* Ba3O7Ti2 [Fmm2]: PBEsol+U theoretical band gap 2.80 eV
* Ag2CdSe3SiTe [P1]: HSE06 theoretical band gap 1.76 eV
* magnesium telluride (MgTe) [F-43m]: HSEsol theoretical band gap 3.25 eV [observed: band gap = 3.6 eV]
* Ag2DyErTe4 [Cmm2]: HSE06 (remark: 4f levels left out) theoretical band gap 1.41 eV
* CoLaPdSb2 [P4/nmm]: HSE06 theoretical band gap 0.00 eV
* Al5Rh2Ti [Cm], on the lattice of TiNi2Al5: optB88-vdW theoretical band gap 0.00 eV
* Br4FK5 [I4/mmm]: HSE06 theoretical band gap 5.36 eV
* BiGaGeTe4, atomically thin sheet: HSE06 theoretical band gap 0.27 eV
* strontium stannate (SrSnO3) [P4/mbm]: r2SCAN theoretical band gap 2.41 eV [observed: SrSnO3 (orthorhombic perovskite, Pnma): band gap = 4.27 eV (indirect)]
* TiTa2Mo [F-43m], on the lattice of TiV2Mo: r2SCAN theoretical band gap 0.00 eV
* ClNd3O8Si2 [Pnma]: HSE06 (remark: 4f levels left out) theoretical band gap 5.94 eV
* CuInMgTe3 [I-42d]: HSE06 theoretical band gap 1.46 eV
* Au6HfMg [C2/m]: HSE06 theoretical band gap 0.00 eV
* Al2TiZn [I4/mmm]: AM05+SOC theoretical band gap 0.00 eV
* AgInS3Zn [P1]: vdW-DF2 (remark: doubtful: the gap is so narrow that the bands may be crossed or inverted) theoretical band gap 0.09 eV
* ferroelectric lithium tantalate [R3c], +3.38% shear strain between [0001] and [11-20]: PBEsol theoretical band gap 3.68 eV [observed: unstrained LiTaO3 (R3c): band gap = 4.8 eV (powder, UV-vis diffuse reflectance)]